[HSE06] Sn4Pd2La3 (C2/m), (010) face, t_film = 4.7 Å: work function φ = 3.2 eV
[r2SCAN] PtRhFeMg (F-43m), (110) face, t_film = 4.3 Å: work function φ = 4.3 eV
[r2SCAN] BaPdIn2 (Cmcm), (041) surface: work function φ = 3.1 eV
[r2SCAN] Ga2Mn6C (P4/mmm), (101) face, top layer MnGa, then 2 Mn: work function φ = 4.0 eV
[r2SCAN] Al2Pt6Ni (Fmmm), (021) face: work function φ = 5.0 eV
[r2SCAN] Ga4Pr9 (I4/m), (110) face, top layer a half layer of Ga, then Pr: work function φ = 3.1 eV
[r2SCAN] Al6Sr13Si8O (C2/m), (001) face, top layer SrO, then Si: work function φ = 2.5 eV
[r2SCAN] La3Rh4Sn13 (Pm-3n), (100) surface, ending in half a plane of Sn over La2Sn5: work function φ = 3.8 eV
[r2SCAN] Mo7Nb (P4/mmm), (100) face, top layer 4 Mo, then NbMo3: work function φ = 4.5 eV
[r2SCAN] ternary skutterudite Rh2Ge3Se3 (R-3), (10-11) face, top layer a half layer of Ge2Se2, then GeSe2, Ge, 4 Rh, Ge, GeSe2, Ge2Se2 and GeSe2: work function φ = 5.1 eV
[r2SCAN] C15 YFe2 (Fd-3m), (111) surface, ending in Y over 3 Fe: work function φ = 2.5 eV
[r2SCAN] Ru5Si3 (Pbam), (010) face, top layer Ru, then Si: work function φ = 4.6 eV
[PBEsol] tetragonal FeSi2, (101) face, t_film = 4.8 Å: work function φ = 4.6 eV; vs experiment: FeSi2 (Cmce): work function 4.7 eV (film, ultraviolet photoelectron spectroscopy)
[r2SCAN] Ir5Mo (C2/m), (010) face, t_film = 3.8 Å: work function φ = 5.4 eV
[r2SCAN] VIn3O6 (R-3), (10-11) face, top layer a half layer of O, then In, O and InO2: work function φ = 4.7 eV
[PBEsol] ZnFeTa4 (P4/mcc), (101) face, t_film = 3.9 Å: work function φ = 4.3 eV